{"formula": "SmF3 (Pnma, 16 atoms per cell, diffraction)", "source": "lab-measured", "unit-cell volume [Å³]": 208}
{"formula": "Zn7Sb8Ru9 (Fm-3m, Z = 4, 293 K, diffraction)", "source": "lab-measured", "unit-cell volume [Å³]": 1688}
{"formula": "La2Ni2In (tetragonal Mo2FeB2 type, P4/mbm, Z = 2, single crystal, powder XRD)", "source": "lab-measured", "unit-cell volume [Å³]": 227.4}
{"formula": "HoMn6Ge6 (P6/mmm, 13 atoms per cell)", "source": "lab-measured", "unit-cell volume [Å³]": 193.2}
{"formula": "Co3Sn2S2 (rhombohedral shandite-type, R-3m, hexagonal axes, 21 atoms per cell, 10 K, hexagonal setting, neutron powder diffraction)", "source": "lab-measured", "unit-cell volume [Å³]": 326.2}
{"formula": "NiFe2O4 (cubic inverse spinel, Fd-3m, Z = 8, neutron powder diffraction)", "source": "lab-measured", "unit-cell volume [Å³]": 580.1}
{"formula": "BaPd2As2 (CeMg2Si2-type, primitive tetragonal, P4/mmm, Z = 1, powder XRD)", "source": "lab-measured", "unit-cell volume [Å³]": 108.6}
{"formula": "BaSnO3 (cubic perovskite, Pm-3m, Z = 1)", "source": "lab-measured", "unit-cell volume [Å³]": 69.71}
{"formula": "SrTiO3 (cubic perovskite, Pm-3m, 5 atoms per cell)", "source": "lab-measured", "unit-cell volume [Å³]": 59.78}
{"formula": "SiP2 (cubic pyrite-type, Pa-3, 12 atoms per cell, powder X-ray diffraction)", "source": "lab-measured", "unit-cell volume [Å³]": 185.6}
{"formula": "BaS2 (C2/c, 12 atoms per cell, diffraction)", "source": "lab-measured", "unit-cell volume [Å³]": 348.5}
{"formula": "La2In8Rh (P4/mmm, Z = 1, 293 K, diffraction)", "source": "lab-measured", "unit-cell volume [Å³]": 272.4}
{"formula": "La2U2Se9 (Pmma, Z = 2, 100 K, diffraction)", "source": "lab-measured", "unit-cell volume [Å³]": 655.7}
{"formula": "V5Pb2O12 (P2/c, 38 atoms per cell, diffraction)", "source": "lab-measured", "unit-cell volume [Å³]": 498.2}
{"formula": "Na3Y3B4O12 (P63mc, Z = 2, 293 K, diffraction)", "source": "lab-measured", "unit-cell volume [Å³]": 597.8}
{"formula": "C2H7N7 (Pnma, Z = 4, single crystal, 273.15 K, single-crystal X-ray diffraction)", "source": "lab-measured", "unit-cell volume [Å³]": 671.7}
{"formula": "SbAsPd5 (Fd-3m, 112 atoms per cell, diffraction)", "source": "lab-measured", "unit-cell volume [Å³]": 1852}
{"formula": "LiMnTiF6 (trigonal, LiMnGaF6 type, P321, 27 atoms per cell)", "source": "lab-measured", "unit-cell volume [Å³]": 312.1}
{"formula": "SbCl5 (P63/mmc, Z = 2)", "source": "lab-measured", "unit-cell volume [Å³]": 378}
{"formula": "VNi3 (I4/mmm, 8 atoms per cell)", "source": "lab-measured", "unit-cell volume [Å³]": 90.64}
{"formula": "Li3As (Na3As type, P63/mmc, 8 atoms per cell)", "source": "lab-measured", "unit-cell volume [Å³]": 130.3}
{"formula": "Ir (fcc, Fm-3m, 4 atoms per cell)", "source": "lab-measured", "unit-cell volume [Å³]": 56.31}
{"formula": "LiRhO2 (CsCl2I type, R-3m, hexagonal axes, 12 atoms per cell)", "source": "lab-measured", "unit-cell volume [Å³]": 112.9}
{"formula": "Pu (bcc, Im-3m, 2 atoms per cell, high-temperature phase, above 750 K)", "source": "lab-measured", "unit-cell volume [Å³]": 48.15}
{"formula": "GdAl3 (SnNi3 type, P63/mmc, Z = 2, X-ray diffraction)", "source": "lab-measured", "unit-cell volume [Å³]": 158.1}
{"formula": "H13PtC6SNCl2O2 (P-1, 52 atoms per cell, 296 K, diffraction)", "source": "lab-measured", "unit-cell volume [Å³]": 593.1}
{"formula": "Pd14Ag2Te9 (lukkulaisvaaraite, I4/m, 50 atoms per cell, powder X-ray diffraction)", "source": "lab-measured", "unit-cell volume [Å³]": 949.1}
{"formula": "K2O (cF12, Fm-3m, Z = 4)", "source": "lab-measured", "unit-cell volume [Å³]": 268.3}
{"formula": "BaPd2 (C15, Fd-3m, 24 atoms per cell)", "source": "lab-measured", "unit-cell volume [Å³]": 505.7}
{"formula": "LaNi2 (Fd-3m, 24 atoms per cell, diffraction)", "source": "lab-measured", "unit-cell volume [Å³]": 390.9}
{"formula": "CuH15C6N2Cl3O (Pna21, 112 atoms per cell, 93 K, diffraction)", "source": "lab-measured", "unit-cell volume [Å³]": 1093}
{"formula": "LaS (Fm-3m, 8 atoms per cell)", "source": "lab-measured", "unit-cell volume [Å³]": 200.6}